Computed values

Q: What does BEEF-vdW give for In₅GaAsPSb₄ (#8) (+1% uniaxial strain along [100])?
A: The softest optical mode frequency at q = 0 (negative if unstable) is 29.75 cm-1.

Q: What does DFT (r2SCAN) give for La₂Cu₂O₂SeS (#99)?
A: The heat of formation is -2.24 eV per atom.

Task: estimate the DFT (r2SCAN) result for Cr₂S₃ (#167) (remark: without LO-TO splitting).
Answer: ω_max(Γ) 359 cm-1
As measured, Cr2S3 (R-3) has a highest zone-centre phonon of 363.5 cm⁻¹ (powder, Raman).

Q: What does r2SCAN+U give for Na₄Co₇O₁₄ (#174)?
A: The magnetization M is 0.00 Bohr magnetons per atom.

Task: estimate the HSE06+SOC result for p-type conduction in Ba₂TeSe (#59).
Answer: (PF/τ)_max (300 K) 8.3 ×10¹⁰ W/(m K² s), (PF/τ)_max (600 K) 22 ×10¹⁰ W/(m K² s) and (PF/τ)_max (900 K) 37 ×10¹⁰ W/(m K² s)

Q: What does r2SCAN with HSE06 band edges give for In on Zn's site in RbZn2(HPO4)(PO4) (P-1) (site 2i at 0.31 0.39 0.89)?
A: The ZPL energy for hole capture by the -1 charge state is 3.86 eV, the structural relaxation energy after a defect of charge -1 captures a hole is 1.68 eV, the average phonon energy for hole capture in charge state -1 is 57 meV, the classical hole capture barrier (q = -1) is 0.71 eV, the PL peak position for radiative hole capture by the -1 charge state is 2.18 eV and the 300 K emission peak width (FWHM) for capture of a VBM hole by the -1 charge state is 0.81 eV.

Q: What does DFT (r2SCAN) give for BaYbSi₄N₇ (#186)?
A: The magnitude of the Yb spin magnetic moment with spin-orbit coupling is 0.84 Bohr magnetons and the net spin magnetisation including spin-orbit coupling is 0.91 μB per formula unit.

Task: estimate the r2SCAN+rVV10 result for C₂₈H₄₀O₂ (#2).
Answer: heat of formation -0.14 eV per atom

Task: estimate the hybrid DFT (HSE06) result for Sc₂In₃AlN₆ (#156) (+3.6% biaxial strain in the (0001) plane, other dimensions held).
Answer: calculated band-gap energy 2.14 eV

Q: What does DFT (r2SCAN) give for a (112̄0)-oriented surface of La₅CuBi₃ (#193)?
A: The E_vac − EF is 3.34 eV.

Q: What does HSE06+SOC give for n-type carriers in phenacite (Be₂SiO₄)?
A: The (PF/τ)_max (300 K) is 2.9 ×10¹⁰ W/(m K² s), the (PF/τ)_max (600 K) is 8.2 ×10¹⁰ W/(m K² s) and the (PF/τ)_max (900 K) is 15 ×10¹⁰ W/(m K² s).

Task: estimate the Stillinger-Weber (force field) result for CdZn3S3Te (Cm) (-1.5% uniaxial strain along [100]) (remark: without LO-TO splitting).
Answer: ω_max(Γ) 438 cm-1